Calculated properties

According to r2SCAN, YGeSbO5 in Pbca has a calculated electronic band gap of 3.74 eV.
According to HSE06, Cs2CdSnTe4 in I-42m has a calculated electronic band gap of 1.60 eV.
According to GW (G0W0 from r2SCAN), monoclinic tantalum oxynitride in C2/m (start: r²SCAN) has a calculated electronic band gap of 3.50 eV. As measured, it has an optical gap of 2.15 eV (roughly, at an unstated temperature).
At the HSE06 level, SnZn4Se4Te in R3m shows a calculated electronic band gap of 1.47 eV.